With r2SCAN meta-GGA, we obtain for OsSbTe in P21/c a S_vib(50 K) of 8.4 J/(mol K), a S_vib(100 K) of 32.7 J/(mol K), a S_vib(200 K) of 73.8 J/(mol K), a S_vib(298 K) of 101.4 J/(mol K), a S_vib(600 K) of 152.1 J/(mol K) and a S_vib(1000 K) of 190.2 J/(mol K).
Calculations on Mg₂CaBa₂ in P2₁/m with r2SCAN meta-GGA yield an energy above the convex hull of 64 meV atom⁻¹, an E_coh per atom of 1.93 eV/atom, an electronic density of states at the Fermi level N(EF) of 0.69 per eV per atom, a bare linear specific-heat coefficient γb of 8.15 mJ/(mol K²) and a volumetric mass density of 2.81 g/cm3.
Calculations on Zr4TiGa in P4/mmm with PBEsol+DMFT yield a Sommerfeld parameter γ of 17.994 mJ/(mol K²).
With r2SCAN meta-GGA, we obtain for Al₂Ir₂NiFeZr₂ in P-4m2 an energy above the convex hull of 67 meV atom⁻¹, an E_coh per atom of 6.00 eV/atom, an electronic density of states at the Fermi level N(EF) of 0.41 per eV per atom, a bare linear specific-heat coefficient γb of 7.76 mJ/(mol K²), a volumetric mass density of 10.11 g/cm3 and an atomization energy per atom with SOC of 5.77 eV/atom.
Calculations on GaN in Cmc21 with PET-OMAD-S (machine-learned potential) yield a mean linear thermal expansivity at 300 K of 4.110 ×10⁻⁶ K⁻¹, a thermodynamic Grüneisen parameter γth at 300 K of 0.858, a Cp(300 K) of 35.98 J/(mol K) and a S(298.15 K) of 33.88 J/(mol K). When GaN (P63mc) is measured, the heat capacity is 35.2 J/(mol K) and the standard entropy is 36.4 J/(mol K) (at 298 K, by low-temperature heat-capacity calorimetry). When GaN (hexagonal, P63mc) is measured, the linear thermal expansion coefficient is 5.59 10⁻⁶/K.
Calculations on FeRuLaP₂(100) surface in I-4m2 (5.9 Å film) with PBEsol+DMFT yield a Sommerfeld parameter γ of 14.160 mJ/(mol K²).
With r2SCAN meta-GGA, we obtain for ScCu₂O₄ in I4₁/a an isochoric heat capacity CV at T = 50 K of 11.9 J/(mol K), an isochoric heat capacity CV at T = 100 K of 46.2 J/(mol K), an isochoric heat capacity CV at T = 200 K of 102.2 J/(mol K), an isochoric heat capacity CV at T = 298 K of 132.3 J/(mol K), an isochoric heat capacity CV at T = 600 K of 161.7 J/(mol K) and an isochoric heat capacity CV at T = 1000 K of 170.1 J/(mol K).
Calculations on Sc₂SrBa₂O₆ in I4/mmm with r2SCAN meta-GGA yield an isochoric heat capacity CV at T = 50 K of 50 J/(mol K), an isochoric heat capacity CV at T = 100 K of 118 J/(mol K), an isochoric heat capacity CV at T = 200 K of 196 J/(mol K), an isochoric heat capacity CV at T = 298 K of 231 J/(mol K), an isochoric heat capacity CV at T = 600 K of 262 J/(mol K) and an isochoric heat capacity CV at T = 1000 K of 270 J/(mol K).
With r2SCAN meta-GGA, we obtain for Ca4Cu3Ga in Pmm2 an energy above the convex hull of 28 meV atom⁻¹, an E_coh per atom of 3.05 eV/atom, an electronic density of states at the Fermi level N(EF) of 0.60 per eV per atom, a bare linear specific-heat coefficient γb of 11.28 mJ/(mol K²) and a volumetric mass density of 3.58 g/cm3.
With r2SCAN meta-GGA, we obtain for Pd₇CaGe₂ in I4/mmm an energy above the convex hull of 49 meV atom⁻¹, an E_coh per atom of 4.38 eV/atom, an electronic density of states at the Fermi level N(EF) of 0.35 per eV per atom, a bare linear specific-heat coefficient γb of 8.2 mJ/(mol K²) and a volumetric mass density of 9.26 g/cm3.
With r2SCAN, harmonic, we obtain for Ta3Ru in P4/nmm a band-edge frequency ratio f_upper/f_lower of the first phononic bandgap calculated with r2SCAN (1 if no gap exists) of 1, a vibrational zero-point energy at the r²SCAN level of 27.9 meV atom⁻¹ and a r2SCAN phonon entropy Sph(298 K) of 138.0 J/(mol K).
With r2SCAN+rVV10, we obtain for amorphous Sb–Te (42 at.% Sb and 58 at.% Te) (remark: a learned potential made the glass) a lattice vibrational entropy at 300 K of 6.10 k_B per atom and a zero-point energy of 16.7 meV atom⁻¹.
Calculations on Fe₂Zr₄N in Fd-3m with r2SCAN meta-GGA yield a S_vib(50 K) of 16.1 J/(mol K), a S_vib(100 K) of 61.6 J/(mol K), a S_vib(200 K) of 144.9 J/(mol K), a S_vib(298 K) of 205.1 J/(mol K), a S_vib(600 K) of 320.6 J/(mol K) and a S_vib(1000 K) of 408.1 J/(mol K).
Calculations on Ti4NO in I41md with PBEsol+DMFT yield a Sommerfeld parameter γ of 8.712 mJ/(mol K²).
With PET-OMAD-S (machine-learned potential), we obtain for WTiN₂ in Pmm2 a frequency of the lowest Γ-point optical mode (negative values denote imaginary frequencies) of 242.9 cm⁻¹, a mean linear thermal expansivity at 300 K of 5.311 ×10⁻⁶ K⁻¹, a thermodynamic Grüneisen parameter γth at 300 K of 1.598, a Cp(300 K) of 72.96 J/(mol K) and a S(298.15 K) of 60.12 J/(mol K).
With r2SCAN meta-GGA, we obtain for amorphous Zr–W (61 at.% Zr and 39 at.% W) (remark: a learned potential made the glass; some cells are partly ordered) a lattice vibrational entropy at 300 K of 4.73 k_B per atom and a zero-point energy of 24.6 meV atom⁻¹.
With r2SCAN meta-GGA, we obtain for BaIrAsF in P4/nmm an energy above the convex hull of 0.0 meV atom⁻¹, an E_coh per atom of 5.27 eV/atom, an electronic density of states at the Fermi level N(EF) of 0.33 per eV per atom, a bare linear specific-heat coefficient γb of 3.08 mJ/(mol K²), a volumetric mass density of 8.64 g/cm3 and a formation energy per atom including spin-orbit coupling of -2.030 eV/atom.
With PET-OMat, harmonic, at constant volume, on a structure that the potential relaxed and DFT didn't, we obtain for CoFeNb₂ in P2/c a lattice specific heat Cv at 298 K (harmonic phonons, ML potential) of 93.6 J/(mol K).
Calculations on Cu₃K₃P₂ in R-3m with DFT (PBEsol) yield a S(298.15 K) of 299.76 J/(mol K).
Calculations on Al₂ZnLa in Pnma with r2SCAN meta-GGA yield an energy above the convex hull of 73 meV atom⁻¹, an E_coh per atom of 3.59 eV/atom, an electronic density of states at the Fermi level N(EF) of 0.48 per eV per atom, a bare linear specific-heat coefficient γb of 4.56 mJ/(mol K²) and a volumetric mass density of 4.81 g/cm3.
With PBEsol+DMFT, we obtain for In₂Rh in I4/mcm a Sommerfeld parameter γ of 3.279 mJ/(mol K²).
With r2SCAN+rVV10, we obtain for amorphous Si–Sb–Se (14 at.% Si, 15 at.% Sb and 71 at.% Se) (remark: a learned potential made the glass) a lattice vibrational entropy at 300 K of 4.88 k_B per atom and a zero-point energy of 29.9 meV atom⁻¹.
With r2SCAN meta-GGA, we obtain for AuPdMg₂ in P4/mmm an energy above the convex hull of 1 meV atom⁻¹, an E_coh per atom of 3.40 eV/atom, an electronic density of states at the Fermi level N(EF) of 0.30 per eV per atom, a bare linear specific-heat coefficient γb of 2.84 mJ/(mol K²), a volumetric mass density of 8.81 g/cm3 and a formation energy per atom including spin-orbit coupling of -0.668 eV/atom.
With r2SCAN meta-GGA, we obtain for Ga₂Ag₃Sr₂ in Cmcm an energy above the convex hull of 77 meV atom⁻¹, an E_coh per atom of 2.87 eV/atom, an electronic density of states at the Fermi level N(EF) of 0.41 per eV per atom, a bare linear specific-heat coefficient γb of 6.72 mJ/(mol K²) and a volumetric mass density of 6.27 g/cm3.